Calculated properties

Y2Co3 (space group Immm) was studied in r2SCAN, where its N(EF) equals 0.53 per eV per atom.
Within r2SCAN with HSE06 band edges, Y vacancy in YScO2Se (space group P21/m) (remark: further charges may be stable) is found to have a number of unpaired electrons (q = +1) of 0.00, a number of unpaired electrons (q = -1) of 0.00, a number of unpaired electrons (q = -2) of 1 and a number of unpaired electrons (q = -3) of 0.00.
Sr2CdAg4Ga3 intermetallic (space group No. 115) was studied in PBEsol, where its R(589 nm) equals 76.05 %, its real refractive index (589 nm) equals 1.156, its imaginary part of the refractive index at 589 nm equals 3.828, its real refractive index (193 nm) equals 0.850 and its imaginary part of the refractive index at 193 nm equals 1.655.
CaSn5Se6 (calcium tin selenide) (space group No. 12) was studied in r2SCAN + spin-orbit coupling (remark: The undoped crystal's own electrons and holes change the coefficient by 10 μV/K or more up to 10¹⁹ per cm³ at 600 K and up to 10¹⁹ at 900 K, and the second set's often at heavier doping and lower temperature too. Those values hang on the gap, and on giving electrons and holes the same relaxation time. r2SCAN usually makes a gap too narrow. HSE06 gives these bands a gap of 0.35 eV), where its Seebeck coefficient along the maximum-conductivity direction at zero doping and T = 300 K equals 38 uV/K, its Seebeck coefficient along the maximum-conductivity direction at zero doping and T = 600 K equals 50 uV/K, its Seebeck coefficient along the maximum-conductivity direction at zero doping and T = 900 K equals 49 uV/K, its zero-doping Seebeck coefficient at 300 K in the second most conductive principal direction equals 84 uV/K, its zero-doping Seebeck coefficient at 600 K in the second most conductive principal direction equals 45 uV/K and its zero-doping Seebeck coefficient at 900 K in the second most conductive principal direction equals 21 uV/K.
Within r2SCAN, GaCrV3Se8 (gallium chromium vanadium selenide) (space group No. 160) is found to have a root-mean-square displacement of Ga along one axis at 0 K of 0.042 angstrom, a root-mean-square displacement of Cr along one axis at 0 K of 0.043 angstrom, a root-mean-square displacement of V along one axis at 0 K of 0.044 angstrom and a root-mean-square displacement of Se along one axis at 0 K of 0.041 angstrom.
Within r2SCAN+rVV10, Rb4ThPu3Se8 (rubidium thorium plutonium selenide) (space group No. 166) is found to have a cell volume per atom of 32 Å^3/atom.
Within r2SCAN, LaRuF6 (space group Fm-3m) is found to have a shortest Ru–F distance of 1.99 angstrom and a shortest La–F distance of 2.33 angstrom.
Holes in ErBi2O4I (space group P4/mmm) was studied in r2SCAN + spin-orbit coupling, where its thermopower S with 1e+18 carriers/cm³ at 300 K equals 612 uV/K, its thermopower S with 1e+19 carriers/cm³ at 300 K equals 414 uV/K, its thermopower S with 1e+20 carriers/cm³ at 300 K equals 216 uV/K and its thermopower S with 1e+21 carriers/cm³ at 300 K equals 53 uV/K.
Ga2In2N3As (space group No. 8) was studied in r2SCAN, where its lowest zone-centre optic mode frequency (negative when imaginary) equals 35.38 cm⁻¹.
Within r2SCAN, La5AgPb3 intermetallic (space group No. 193) is found to have a theoretical Eg (with SOC) of 0.00 eV.
Li on Be's site in LiBeN (space group P21/c) was studied in r2SCAN with HSE06 band edges, where its ε(0/1−) − Ev equals 1.26 eV and its Ec − ε(0/1−) equals 2.64 eV.
Within DD-RSH-CAM, alpha-tungsten hexachloride (under an applied pressure of 4.5 GPa) is found to have a theoretical bandgap of 2.7 eV.
Ge5SSe3Te (space group No. 160) (under an applied pressure of 3 GPa) was studied in MACE-MPA-0 (machine-learned potential) (remark: doubtful: this method may have relaxed the cell to another structure than the given one), where its lowest zone-centre optic mode frequency (negative when imaginary) equals 20.77 cm⁻¹.
La6ZnSe5 (lanthanum zinc selenide) (space group No. 12) was studied in r2SCAN+rVV10, where its 5d-projected electron count per La site in the occupied bands equals 2.2, its occupied La 5d band center relative to the Fermi level equals -2.66 eV, its 4f-projected electron count per La site in the occupied bands equals 0.2, its occupied La 4f band center relative to the Fermi level equals -2.30 eV, its 3d-projected electron count per Zn site in the occupied bands equals 9.9 and its occupied Zn 3d band center relative to the Fermi level equals -7.07 eV.
NaLi2Zr3Se4S2 (space group No. 70) was studied in r2SCAN, where its net magnetic moment μ equals 0.0 Bohr magnetons per atom.
HoIrGe2 (holmium iridium germanide) (space group No. 71) was studied in r2SCAN, where its rms displacement of Ge along the a axis at 298 K equals 0.091 angstrom, its root mean square displacement (RMSD) of Ge along the crystallographic b axis at 298 K equals 0.069 angstrom and its rms vibrational amplitude of germanium in the c direction at 298 K equals 0.077 angstrom.
GeSi2As3 (space group No. 12) (for T = 300 K) was studied in r2SCAN+rVV10, where its lattice thermal conductivity κL equals 21 W m-1 K-1, its kL (no isotope scattering) equals 21 W m-1 K-1, its lattice thermal conductivity at a grain size of 100 nm equals 8.7 W m-1 K-1, its phonon thermal diffusivity equals 13 mm²/s, its CV per unit volume equals 1.58 MJ/(m³ K) and its heat-capacity-weighted phonon–phonon linewidth in per cent of frequency equals 0.39.
Within r2SCAN, WPt3 (space group I4/mmm) is found to have an ε2^inter(3 eV) of 32 and an ε2^inter(5 eV) of 7.9.
Within r2SCAN+rVV10, C3H4LiN7O (space group No. 2) (for T = 300 K) is found to have a cubic anharmonic force as a percentage of the harmonic force at classical thermal displacements of 11.
Within HSE06, Ti2TaMoC3 (space group P-1) (+0.5% biaxial strain in the (010) plane) is found to have a theoretical bandgap of 0.0 eV.
Antisite selenium on the indium sublattice in InAsSe3 (space group No. 36) was studied in r2SCAN+rVV10 with HSE06 band edges (remark: further charges may be stable), where its spectral width of the emission at T = 300 K (h⁺ capture, initial q = -1) equals 0.26 eV.
Sr2YCo2GaO7 (space group No. 46) was studied in r2SCAN+U, where its stiffness coefficient c44 equals 40.6 GPa, its stiffness coefficient c55 equals 31.8 GPa and its stiffness coefficient c66 equals 32.5 GPa.
NbSe2Cl2 (space group P-1) was studied in r2SCAN+rVV10, where its energy above the hull (EAH) equals 0.0 meV/atom, its cohesive energy per atom equals 4.13 eV per atom and its calculated density equals 4.49 g cm⁻³.
Na2In2SiS6 (space group No. 9) was studied in RPBE, where its cell volume per atom equals 28 Å^3/atom. Measurements on Na2In2SiS6 (Cc) find a volume of 24.43 Å³/atom (293 K, diffraction).